According to r2SCAN + spin-orbit coupling, tetragonal Ti4CrMn5 (space group #123) has a spin magnetization of 0.34 T.

According to r2SCAN + spin-orbit coupling, tetragonal MnPd6Ge (space group #123) has a spin magnetization of 0.48 T.

According to r2SCAN + spin-orbit coupling, cubic AuTi2S4 (space group #227) has a spin magnetization of 0.07 T.

According to r2SCAN + spin-orbit coupling, hexagonal YNi4Cu (space group #187) has a spin magnetization of 0.18 T.

According to r2SCAN + spin-orbit coupling, orthorhombic Ni13Au3 (space group #38) has a spin magnetization of 0.59 T.

At the r2SCAN + spin-orbit coupling level, tetragonal MgNiRh4In2 (space group #123) shows a spin magnetization of 0.23 T.

According to r2SCAN + spin-orbit coupling, cubic Nb4Co2N (space group #227) has a spin magnetization of 0.36 T.

According to r2SCAN + spin-orbit coupling, tetragonal YZr2Co3 (space group #123) has a spin magnetization of 0.26 T.

At the r2SCAN + spin-orbit coupling level, monoclinic CoNi6Rh2 (space group #12) shows a spin magnetization of 0.91 T.

According to r2SCAN + spin-orbit coupling, orthorhombic CaHfNi10 (space group #47) has a spin magnetization of 0.28 T.

At the r2SCAN + spin-orbit coupling level, orthorhombic Ni5Pt6As (space group #71) shows a spin magnetization of 0.42 T.

According to r2SCAN + spin-orbit coupling, orthorhombic ScV5Ru6 (space group #65) has a spin magnetization of 0.21 T.

According to r2SCAN + spin-orbit coupling, orthorhombic HfNiRhPd (space group #47) has a spin magnetization of 0.13 T.

According to r2SCAN + spin-orbit coupling, Fe2MnSi (space group P4/mmm) has a spin magnetization of 1.81 T. Measurements on Fe2MnSi (Fm-3m) find a saturation moment per atom of 0.575 μB (saturation magnetization).

At the r2SCAN + spin-orbit coupling level, orthorhombic Ni2Pd2Cu (space group #65) shows a spin magnetization of 0.34 T.

According to r2SCAN + spin-orbit coupling, rhombohedral HfZr2Fe9 (space group #166) has a spin magnetization of 1.24 T.